1. α-Ti, +1.6% isotropic strain within the (0001) plane: DFT-r2SCAN volume 17.6 Å³ per atom [lab value: unstrained Ti (P63/mmc): volume 17.64 Å³/atom (diffraction)]
2. KMo3S3 [No. 176], wavelength: 633, thickness: 10: r²SCAN+rVV10 least plasma energy over polarisations 0.04 eV, width of the clear window above the lowest plasmon 1.19 eV, reflectance at 633 nm 34 %, plasmonic quality −ε1/ε2 at 633 nm 0.00, lightness L* 67, redness a* 0.00
3. ArBeB2O3F2 [No. 155]: DFT-HSE06 calculated least direct gap 9.22 eV, density 1.69 g/cm³, energy above competing phases 78 meV/atom
4. Na2SrCdAs2 [No. 26]: DFT-HSE06 calculated least direct gap 0.67 eV
5. Pd2GeSi [No. 123]: DFT-PBEsol lowest optical phonon at the zone centre (negative if imaginary) 55.05 cm⁻¹
6. CdAs2O6 [No. 162]: HSE06@PBE (remark: doubtful: the k-points may have missed a band edge, or a crossing of bands) calculated smallest direct gap 4.268 eV
7. 3R-MoSe2 [No. 160], two-dimensional structure, 3-layer stack: PET-MAD-S 1.6+D3(BJ) (machine-learned potential) cleavage energy 0.47 J/m²
8. (H2SO4)2(N3S4)(HSO4) [No. 1]: PBE+D3 energy of formation -0.76 eV per atom
9. U3Si2 [No. 55]: DFT-PBE net moment 0.36 μB per atom
10. CuIn3S5 [No. 21]: HSE06+D3 net moment 0.00 μB per atom
11. Rb2SbCl5 [I4mm]: r²SCAN+rVV10 density 3.16 g/cm³, energy above competing phases 18 meV/atom, cohesive energy 3.11 eV/atom
12. Li2Mn4CdP4 [No. 115]: DFT-r2SCAN density 3.93 g/cm³, energy above competing phases 6 meV/atom, cohesive energy 3.40 eV/atom
13. B1 ZrN: DFT-PBEsol volume 11.8 Å³ per atom [lab value: volume 11.99 Å³/atom (diffraction)]
14. Mg2SnSiO6 [No. 9]: DFT-PBEsol (remark: doubtful) hole mass (harmonic mean over directions) 3.247 m_e
15. Rb2MgBeF6 [No. 225]: DFT-PBE volume 12.6 Å³ per atom
16. Y3HgN [No. 221]: DFT-r2SCAN shear modulus 71 GPa, Young's modulus 171 GPa